TiOCl (Pmmn): theory against experiment

Bulk modulus
- measured: 31 GPa (orthorhombic layered oxyhalide, ambient-pressure phase, 300 K, synchrotron x-ray powder diffraction)
- calculated, r2SCAN+D3, Reuss's bound, as under hydrostatic pressure: 30.4 GPa
- calculated, HSEsol: 21.9 GPa
- calculated, PBE0: 20 GPa
- calculated, DFT-PBEsol: 23.2 GPa
- calculated, revPBE+D3, Reuss's bound, as under hydrostatic pressure: 35 GPa
- calculated, DFT-r2SCAN: 28.5 GPa
- calculated, r2SCANh: 29.5 GPa
- calculated, HSE06+D3: 47.4 GPa
- calculated, PBE0, Reuss's bound, as under hydrostatic pressure: 2.56 GPa
- calculated, optB86b-vdW, Reuss's bound, as under hydrostatic pressure: 27.9 GPa
- calculated, HSE06+D3, Reuss's bound, as under hydrostatic pressure: 34.7 GPa
- calculated, r2SCAN0: 30.6 GPa
- calculated, DFT (LDA): 46.5 GPa
- calculated, PBE+D3: 42.3 GPa

Volume
- measured: 17.06 Å³/atom (diffraction)
- measured: 17.14 Å³/atom (diffraction)
- calculated, revPBE+D3: 15.6 Å³/atom
- calculated, optB86b-vdW: 16.13 Å³/atom
- calculated, vdW-DF-cx: 16.26 Å³/atom
- calculated, DFT-r2SCAN: 17.64 Å³/atom
- calculated, rVV10: 16.39 Å³/atom
- calculated, vdW-DF3-opt2: 15.99 Å³/atom
- calculated, rev-vdW-DF2: 16.14 Å³/atom
- calculated, vdW-DF2: 18.15 Å³/atom
- calculated, optB88-vdW: 16.29 Å³/atom
- calculated, r2SCAN+D4: 17.11 Å³/atom
- calculated, DFT-PBEsol: 16.94 Å³/atom
- calculated, DFT-PBE: 18.81 Å³/atom
- calculated, PBE0: 19.2 Å³/atom
- calculated, DFT (LDA): 15.16 Å³/atom